Within r2SCAN meta-GGA, V3SiC (space group Pnma) is found to have a free-carrier plasma frequency of 2.61 eV, an RMS Fermi velocity of 2.45 ×10⁵ m/s, a resistivity–mean free path product (ρλ) of 20.5 ×10⁻¹⁶ Ω m², an ωp,min of 2.23 eV, a Drude plasma energy (maximum over directions) of 3.04 eV and a ρ × λ (best axis) of 16.1 ×10⁻¹⁶ Ω m².
CuMgF₅ (space group P2₁/c) was studied in r2SCAN meta-GGA, where its electron occupation of the 3d subshell per copper atom equals 8.6, its occupied Cu 3d band centre relative to the VBM equals -3.28 eV, its electron occupation of the 2p subshell per fluorine atom equals 5.7 and its occupied F 2p band centre relative to the VBM equals -1.99 eV.
Mg6Pd10Cu (space group P-31m) was studied in r2SCAN meta-GGA, where its electron occupation of the 4d subshell per palladium atom equals 9.6, its occupied Pd 4d band centre relative to EF equals -2.85 eV, its electron occupation of the 3d subshell per copper atom equals 9.8 and its occupied Cu 3d band centre relative to EF equals -2.23 eV.
amorphous Sr38Si32Al30 oxide was studied in r2SCAN meta-GGA (remark: a learned potential made the glass), where its εs equals 8.713.
Mn5Ge3 (space group I4/mcm) was studied in DFT (PBEsol), where its calculated band-gap energy equals 0.0 eV. Measurements on Mn5Ge3 (P63/mcm) find a band gap of 0 eV (metallic, no gap).
Within DFT (PBEsol), Sc₂SbAs (space group R3̄m) is found to have an elastic modulus C13 of 62.85 GPa, an elastic modulus C33 of 122.9 GPa, an elastic modulus C44 of 64.36 GPa, a polycrystalline Poisson's ratio ν (Hill average) of 0.269, an aggregate compressional wave velocity VP of 5.112 km s⁻¹ and a polycrystalline transverse sound velocity of 2.873 km s⁻¹.
Within r2SCAN meta-GGA, In₁₅GaSn₄ (space group P4/mmm) is found to have a 400–700 nm absorption cross section per volume of a sphere in water in the small-particle limit of 4.0 μm²/μm³ and a 700–1350 nm absorption cross section per volume of a sphere in water in the small-particle limit of 1.1 μm²/μm³.
Within r2SCAN meta-GGA, LaCu2ScO2Se2 (space group P4mm) is found to have an electron occupation of the 5d subshell per lanthanum atom of 1.3, an occupied La 5d band centre relative to the VBM of -4.46 eV, an electron occupation of the 4f subshell per lanthanum atom of 0.2, an occupied La 4f band centre relative to the VBM of -3.35 eV, an electron occupation of the 3d subshell per copper atom of 9.8 and an occupied Cu 3d band centre relative to the VBM of -2.17 eV.